When SrPtWO₆ [#149] is calculated with DFT (r2SCAN), the field gradient Vzz (O) is 9.38 ×10²¹ V/m², the field gradient's asymmetry (O) is 0.24, the quadrupole coupling size (O) is 5.81 MHz and the highest NQR line (O) is 1.72 MHz. We ran r2SCAN+rVV10 on C2H2N10Rb2 [P21/c] and found that its elastic constant (C11) is 34.5 GPa, its elastic constant (C12) is 25.6 GPa, its elastic constant (C13) is 13.1 GPa, its elastic constant (C22) is 49.2 GPa, its elastic constant (C23) is 18.2 GPa and its elastic constant (C33) is 32.8 GPa. We ran RPBE on MgZn2-type HfMn₂ and found that its lattice constant a is 4.989 Å and its lattice constant c is 8.216 Å. Experiment gives it a = 5.007, c = 8.237 Å (MgZn2 type (C14)). When Cu₂SnO₃ [#44] is calculated with DFT (r2SCAN), the states at the Fermi level per eV per atom of its element (Cu 3d) is 0.33, the states at the Fermi level per eV per atom of its element (Sn 5s) is 0.039, the states at the Fermi level per eV per atom of its element (Sn 5p) is 0.008 and the states at the Fermi level per eV per atom of its element (O 2p) is 0.10. When Ba₂Ag₂S₃ [#12] is calculated with r2SCAN+rVV10, the bulk modulus is 54 GPa. When free holes in Li₃B₇O₁₂ [#2] is calculated with r2SCAN with spin–orbit coupling (remark: The holes are so heavy that they may hop rather than move in bands, which the calculation assumes), the Seebeck coefficient at 900 K (doping 1e+18 per cm³) is 779 μV/K, the Seebeck coefficient at 900 K (doping 1e+19 per cm³) is 580 μV/K, the Seebeck coefficient at 900 K (doping 1e+20 per cm³) is 382 μV/K and the Seebeck coefficient at 900 K (doping 1e+21 per cm³) is 182 μV/K. When Ba₂MgAu₃Bi₄ [#115] is calculated with r2SCAN+rVV10, the colour CIELAB (L*) is 74, the colour CIELAB (a*) is 2, the colour CIELAB (b*) is -3 and the colour CIELAB (C*) is 4. When GdPa₂O₆ [#71] is calculated with DFT (r2SCAN), the theoretical whole band gap of the insulating spin is 3.64 eV. When α-PbSnF4 [P4/nmm] is calculated with r2SCAN+rVV10, the electron density of states mass is 1.3 m_e, the effective density of conduction states at 300 K is 3.9e+19 per cm³, the distance to the next conduction band is 0.00 eV, the hole mass is 2.7 m_e, the hole density of states mass is 9.5 m_e and the effective density of valence states at 300 K is 7.4e+20 per cm³. We ran DFT (r2SCAN) on Ca₃ZnIn [#63] and found that its quadrupole coupling size (In) is 38.2 MHz and its highest NQR line (In) is 6.36 MHz. We ran optB88-vdW on Sn substituting for Bi in Sc4BiAs2 [P21/m] (1 in 4) (remark: doubtful: it includes the strain energy of another functional's geometry) and found that its substitution energy is 0.22 eV. We ran PBEsol with the coupling to phonons on ScTi₄N₅ [#71] and found that its Sommerfeld coefficient γ is 13.73 mJ/(mol K²). We ran DFT (r2SCAN) on TiNi₄Al₅ [#123] and found that its volume is 12.6 Å³/atom. When alpha-PbO2-type GeO₂ [#60] (at 300 K) is calculated with DFT (r2SCAN), the lattice thermal conductivity (a) is 30 W/(m K), the lattice thermal conductivity (b) is 25 W/(m K) and the lattice thermal conductivity (c) is 31 W/(m K). In experiments on GeO2 (P42/mnm), the thermal conductivity is 52.9 W/(m K) (film, 1100 nm, along c, 300 K, time-domain thermoreflectance). When YIn2F4 [I4/mmm] is calculated with DFT (r2SCAN), the interband ε2 (0.5 eV) is 0.01, the interband ε2 (0.75 eV) is 3.5, the interband ε2 (1 eV) is 9.6, the interband ε2 (1.25 eV) is 7.6, the interband ε2 (1.5 eV) is 3.0 and the interband ε2 (2 eV) is 1.1. We ran r2SCAN+rVV10 on cubic TmAu(110)/tetragonal zirconia(001) and found that its shortest distance across is 2.14 Å and its interface dipole is -0.39 eV.